compound; space group; system; functional; remark; result; measured
orthorhombic HfTiSi2O8; Immm, orthorhombic; -; PET-OMAD-S (machine-learned potential); without LO-TO splitting; ω_max(Γ) 862 cm-1; -
beta-TaNO; P21/c; (001) surface, 10.1 Å film; SevenNet-l3i5 (machine-learned potential); -; E_surf 1.52 J m-2; -
tetragonal K3GeF7; P4/mbm, tetragonal; -; r²SCAN; -; "density 3.18 g/cm^3; formation energy with respect to competing phases 9 meV/atom; cohesive energy 4.12 eV/atom"; -
monoclinic CaSiN2; Cc, monoclinic; -; r²SCAN; -; "density 3.28 g/cm^3; cohesive energy 5.51 eV/atom"; -
rhombohedral SrCdSe2; R3m, rhombohedral; -; HSE; -; calculated Eg 1.95 eV; -
TmPtOS2Cl; P-3m1; -; r²SCAN+rVV10; -; E_f -1.99 eV/atom; -
tetragonal Hf4NiPt; P4/nbm, tetragonal; -; GGA-PBE; -; "density 14.09 g/cm^3; formation energy with respect to competing phases -11 meV/atom; cohesive energy 6.54 eV/atom; electronic density of states at the Fermi level N(EF) 0.95 per eV per atom"; -
orthorhombic BaAuTeF; Cmce, orthorhombic; -; HSE; -; calculated smallest valence-to-conduction band separation at the same k-point 1.75 eV; -
zinc blende ZnS; -; -; DFT-LDA; -; "isotropic aggregate VP 5.607 km s⁻¹; speed of sound (shear waves, polycrystal) 2.941 km s⁻¹; θD from the mean sound velocity 370.3 K"; longitudinal speed of sound 5.398 km/s (295 K, Voigt-Reuss-Hill average of measured elastic constants), transverse speed of sound 2.56 km/s (sphalerite), Debye temperature 315 K (zincblende)
orthorhombic IrTe2I; Iba2, orthorhombic; -; r²SCAN+rVV10; -; "density 8.42 g/cm^3; cohesive energy 3.85 eV/atom"; -
tetragonal LaIrAl; P4/nmm, tetragonal; -; r²SCAN; -; E_f -0.86 eV/atom; -
monoclinic Sr2SiS4; P21/m, monoclinic; -; r²SCAN; -; volume 24.6 Å³ per atom; -